First-principles data

D03-ordered triiron aluminide; HSE06; formation energy per atom -0.11 eV atom⁻¹; vs measured: formation enthalpy = -78 kJ/mol (assessed experimental data)
AgZr6Sn [P-6m2]; LDA (remark: doubtful: it includes the strain energy of another functional's geometry); formation energy per atom -0.23 eV atom⁻¹
Tc2CoKO8 [P-3]; r2SCAN+U; formation energy per atom -1.67 eV atom⁻¹
Ba4AsSe3 [Pm-3m]; WC; formation energy per atom -1.72 eV atom⁻¹
Ga6NbTi [P4/mmm]; r2SCAN; formation energy per atom -0.38 eV atom⁻¹
SnCu3F8 [C222]; r2SCAN; formation energy per atom -1.89 eV atom⁻¹
Pd3Cu2AuIn6 [R-3]; LDA; formation energy per atom -0.19 eV atom⁻¹
Ag8In3Sn [R3m]; PBEsol; formation energy per atom 0.02 eV atom⁻¹
DySc2Ta3N6 [P63/mcm]; r2SCAN; formation energy per atom -1.78 eV atom⁻¹
ZnBaOSe [P6_3mc]; r2SCAN; formation energy per atom -1.97 eV atom⁻¹
W3Ta4 [I4/mmm]; r2SCAN; formation energy per atom -0.07 eV atom⁻¹
PbGeTeSe [R3m]; r2SCAN+rVV10; formation energy per atom -0.32 eV atom⁻¹
Cd2K2SSe2 [C2/m]; SevenNet-l3i5 (machine-learned potential); formation energy per atom -0.91 eV atom⁻¹
MoZn6 [Fm-3m]; r2SCAN; formation energy per atom -0.04 eV atom⁻¹
YbNaF4 [P1]; r2SCAN; formation energy per atom -3.77 eV atom⁻¹; vs measured: YbNaF4 (alloy, P-6): formation enthalpy = -2253 kJ/mol (298 K, oxide melt solution calorimetry)
Mg8Be8PbSn15P32 [I-4]; r2SCANh; formation energy per atom -0.32 eV atom⁻¹
Cd2SiO4 (cadmium orthosilicate) [I4/mmm]; r2SCAN; formation energy per atom -1.82 eV atom⁻¹
W2ScAgO8 [P2/c]; r2SCAN; formation energy per atom -2.39 eV atom⁻¹
Ag2Ca [P6/mmm]; RPA@r2SCAN; formation energy per atom -0.20 eV atom⁻¹; vs measured: Ag2Ca (KHg2 type, Imma): formation enthalpy = -72.31 kJ/mol, or -0.2498 eV/atom (solution calorimetry)
Ga2La4C [I4/mmm]; r2SCAN; formation energy per atom -0.42 eV atom⁻¹
NiAg2Cu2Al5 [Cm]; PET-OMat-S (machine-learned potential); formation energy per atom -0.21 eV atom⁻¹
AlSe (aluminum monoselenide) [P6_3/mmc]; r2SCAN+rVV10; formation energy per atom -0.82 eV atom⁻¹
Y3AsP2O12 [C222]; LDA (remark: doubtful: it includes the strain energy of another functional's geometry); formation energy per atom -2.91 eV atom⁻¹
NaCe5S8 [I-4]; r2SCAN; formation energy per atom -2.33 eV atom⁻¹